Simulation summary

| formula | symmetry | functional | remark | result | measured |
|---|---|---|---|---|---|
| AgCrTe2 | R3m | r2SCAN+rVV10 | - | T_N 106 K; T_MF 335 K; Curie–Weiss temperature 335 K; spin wave (SW) bandwidth W_SW 92 meV | - |
| Rb2RhF6 | P-3m1 | r2SCAN meta-GGA | - | T_N 3.9 K; T_MF 8.2 K; Curie–Weiss temperature -6.0 K; spin wave (SW) bandwidth W_SW 4.5 meV; largest spin-wave velocity 2.7 km/s; velocity of the slowest spin waves 0.93 km/s | - |
| VSb2O5 | Pnma | r2SCAN+U | - | T_N 3.9 K; T_MF 18 K; Curie–Weiss temperature -17 K; spin wave (SW) bandwidth W_SW 8.6 meV; largest spin-wave velocity 3.5 km/s | - |
| KCu2VCl8 | P-1 | r2SCAN+rVV10 | - | T_N 77 K; T_MF 235 K; Curie–Weiss temperature -10 K; spin wave (SW) bandwidth W_SW 479 meV; largest spin-wave velocity 32 km/s; velocity of the slowest spin waves 19 km/s | - |
| ZnRuSbO6 | P4_2nm | r2SCAN meta-GGA | - | T_N 34 K; T_MF 54 K; Curie–Weiss temperature -103 K; spin wave (SW) bandwidth W_SW 12 meV; largest spin-wave velocity 5.9 km/s; velocity of the slowest spin waves 3.4 km/s | - |
| NaFePO4 | Pnma | r2SCAN+U | - | T_N 24 K; T_MF 37 K; Curie–Weiss temperature -53 K; spin wave (SW) bandwidth W_SW 5.5 meV; largest spin-wave velocity 1.8 km/s | Néel temperature = 50 K (olivine, specific heat) |
| Cs4Fe3F10 | Cmce | r2SCAN+U | - | T_N 13 K; T_MF 54 K; Curie–Weiss temperature -19 K; spin wave (SW) bandwidth W_SW 8.5 meV; largest spin-wave velocity 1.4 km/s | Néel temperature = 22 K (approximate) |
| MnFe2Cl8 | C2/m | r2SCAN+U+rVV10 | - | T_N 100 K; T_MF 222 K; Curie–Weiss temperature -230 K; spin wave (SW) bandwidth W_SW 30 meV; largest spin-wave velocity 8.6 km/s; velocity of the slowest spin waves 2.9 km/s | - |
| NiTeO2 | P1 | r2SCAN+U | - | T_N 63 K; T_MF 98 K; Curie–Weiss temperature -99 K; spin wave (SW) bandwidth W_SW 36 meV; largest spin-wave velocity 9.8 km/s; velocity of the slowest spin waves 5.7 km/s | - |
| Li2NiTiO4 | P2/m | r2SCAN+U | - | T_N 18 K; T_MF 37 K; Curie–Weiss temperature 5.9 K; spin wave (SW) bandwidth W_SW 16 meV; largest spin-wave velocity 3.0 km/s; velocity of the slowest spin waves 0.16 km/s | - |
| CdV2O4 | I4_1/a | r2SCAN+U | - | T_N 15 K; T_MF 41 K; Curie–Weiss temperature 26 K; spin wave (SW) bandwidth W_SW 26 meV; largest spin-wave velocity 1.5 km/s | CdV2O4 (spinel, Fd-3m): Néel temperature = 30 K, Curie-Weiss temperature = -400 K |
| AcMn3Cr4O12 | Im-3 | r2SCAN+U | - | T_N 80 K; T_MF 137 K; Curie–Weiss temperature 87 K; spin wave (SW) bandwidth W_SW 26 meV; largest spin-wave velocity 8.2 km/s | - |
| Na2FeInO4 | P2/m | r2SCAN+U | - | T_N 13 K; T_MF 34 K; Curie–Weiss temperature -3.5 K; spin wave (SW) bandwidth W_SW 7.8 meV; largest spin-wave velocity 1.5 km/s | - |
| marinite Li2Fe(SO4)2 | - | r2SCAN+U | - | T_N 8.1 K; T_MF 10 K; Curie–Weiss temperature -10 K; spin wave (SW) bandwidth W_SW 1.4 meV; largest spin-wave velocity 0.83 km/s; velocity of the slowest spin waves 0.51 km/s | - |
| TlRa2LaCu2O7 | Pmm2 | r2SCAN meta-GGA | - | T_N 172 K; T_MF 322 K; Curie–Weiss temperature -312 K; spin wave (SW) bandwidth W_SW 424 meV; largest spin-wave velocity 130 km/s; velocity of the slowest spin waves 6.0 km/s | - |
| Zr2Co2Pd | P4/mbm | r2SCAN meta-GGA | With all its spins parallel, the crystal lies 1.7 meV per spin above this order in r2SCAN, which is far less than in the model. So its spins don't follow the model, and none of these values can be relied on | T_N 434 K; T_MF 706 K; Curie–Weiss temperature 558 K; spin wave (SW) bandwidth W_SW 939 meV | - |
| Pb2NiPdO6 | R3 | r2SCAN+U | - | T_N 45 K; T_MF 59 K; Curie–Weiss temperature -51 K; spin wave (SW) bandwidth W_SW 19 meV; largest spin-wave velocity 11 km/s | - |
| MnIn6Cl8 | R-3 | r2SCAN+U+rVV10 | - | T_N 1.1 K; T_MF 1.7 K; Curie–Weiss temperature -2.3 K; spin wave (SW) bandwidth W_SW 0.20 meV; largest spin-wave velocity 0.18 km/s; velocity of the slowest spin waves 0.09 km/s | - |
| InHfF6 | Fm-3m | r2SCAN meta-GGA | - | T_N 68 K; T_MF 92 K; Curie–Weiss temperature -92 K; spin wave (SW) bandwidth W_SW 48 meV | - |
| RbCrMoF6 | C2/c | r2SCAN+U | - | T_N 19 K; T_MF 61 K; Curie–Weiss temperature 41 K; spin wave (SW) bandwidth W_SW 17 meV; largest spin-wave velocity 1.4 km/s; velocity of the slowest spin waves 0.10 km/s | - |
| CoSb2O3Br2 | P-1 | r2SCAN+U+rVV10 | - | T_N 5.6 K; T_MF 17 K; Curie–Weiss temperature -17 K; spin wave (SW) bandwidth W_SW 2.9 meV; largest spin-wave velocity 2.1 km/s | Néel temperature = 9 K (roughly) |
| Ba4ZnIr3O12 | R-3m | r2SCAN meta-GGA | - | T_N 50 K; T_MF 159 K; spin wave (SW) bandwidth W_SW 31 meV; largest spin-wave velocity 22 km/s; velocity of the slowest spin waves 10 km/s | - |
| KMnCl4 | C2/c | r2SCAN+U+rVV10 | - | T_N 18 K; T_MF 37 K; Curie–Weiss temperature -26 K; spin wave (SW) bandwidth W_SW 5.4 meV; largest spin-wave velocity 2.1 km/s; velocity of the slowest spin waves 0.99 km/s | - |
| CsLuMnS3 | Cmcm | r2SCAN meta-GGA | - | T_N 132 K; T_MF 324 K; Curie–Weiss temperature -408 K; spin wave (SW) bandwidth W_SW 39 meV; largest spin-wave velocity 24 km/s; velocity of the slowest spin waves 0.70 km/s | - |